Computed values

Li3ReO5 in #4
functional: r²SCAN
net moment: 0.00 μB per atom

NaLi2NbSe4 in #5
functional: r2SCAN+rVV10, at 0 K, by one route
spontaneous polarisation: 28.9 μC/cm²

Ga2AlP2Sb in I-4m2
functional: HSE06@PBE
theoretical smallest direct gap: 1.249 eV

Eu3O4Br in #123
functional: r²SCAN
remark: the magnetic order is undecided
largest atomic moment: 6.02 μB
magnetisation: 1.46 T

Cu3Mn2O6 in #2
functional: r2SCAN+rVV10
density: 6.10 g/cm³
cohesive energy: 4.68 eV/atom
states at Fermi level: 0.205 per eV per atom

haydeeite (Cu3Mg(OH)6Cl2)
functional: r2SCAN+rVV10
remark: the magnetic order is undecided
net moment: 0.17 μB per atom

Ni11Fe4S16 in #156
functional: r²SCAN
net moment: 0.08 μB per atom

ZnMnF4 in #65
functional: r2SCAN+U
density: 4.40 g/cm³
energy above competing phases: 6 meV/atom

MgZn2Te3 in #119
functional: r²SCAN
remark: doubtful: it includes the strain energy of another functional's geometry
energy of formation: -0.71 eV per atom

Mg2SiGeO6 in #146
functional: PBEsol
energy of formation: -2.56 eV per atom

Ta2Si in I4/mcm, at 4 GPa
functional: PBEsol
resistivity at 300 K: 35.5 μΩ cm
measured: Ta2Si (C16, I4/mcm) at ambient pressure: resistivity 124 μΩ cm

HfV3N4 in P4/mmm
functional: PBEsol
density of states within about 0.2 eV of the Fermi level: 0.790 states/eV per atom
shear modulus (Hill average): 159.7 GPa
Young's modulus (Hill average): 406.1 GPa
elastic constant C11: 509.5 GPa
elastic constant C12: 253.7 GPa
elastic constant C13: 142.3 GPa

PbCdOCl2 in #12, gap: HSE06
functional: the Bethe-Salpeter equation (on r2SCAN's bands)
binding energy of the lowest singlet exciton by the Bethe-Salpeter equation: 0.519 eV
height of the first bright exciton above the lowest singlet: 363 meV
height of the lowest singlet exciton above the lowest triplet: 228.6 meV

Ce2Ru5Ge4 in #69
functional: r²SCAN
theoretical band gap: 0.00 eV

TaBeB in #74
functional: r²SCAN
density: 11.18 g/cm³
energy above competing phases: 90 meV/atom
cohesive energy: 6.62 eV/atom
states at Fermi level: 0.10 per eV per atom

K2BiIO6 in #225
functional: PBE
density: 5.55 g/cm³
energy above competing phases: 24 meV/atom
cohesive energy: 3.45 eV/atom

Y12Ni2Cu2Zn3 in Immm
functional: r2SCAN+rVV10
volume: 24.7 Å³ per atom

ScMoC2 in Pmmn, wavelength: 633, thickness: 10
functional: r2SCAN, for the best-conducting or the mean polarisation
remark: above a zero of ε1 at 0.86 eV that is too damped to count
energy of the lowest plasmon for the best-conducting or the mean polarisation: 16.60 eV

TlMgVO4 in #146, species: H2O
functional: r²SCAN
energy given off on taking up H2O: 1.00 eV per molecule
mass that the first step takes up as H2O: 1.8 %

Be3(BO3)F3 in #36
functional: r²SCAN
density: 1.83 g/cm³
energy above competing phases: 21 meV/atom
cohesive energy: 6.01 eV/atom

rutile-type silica, uniaxial strain ε = -3.6% along [110]
functional: HSE06@PBE
theoretical band gap: 7.77 eV
measured: unstrained SiO2 (P42/mnm): optical gap 8.75 eV (single crystal, 290 K, optical absorption threshold)

GaAl2P3 in #156
functional: PBE
static permittivity: 11.2

MgLa2TiO6 in #14, (010) face, 8.4 Å thin film
functional: LDA
surface ionization energy: 6.18 eV

DyScCuAg3 in #99
functional: PBEsol, Reuss's bound at 300 K
Reuss bulk modulus at 300 K by PBEsol: 92.2 GPa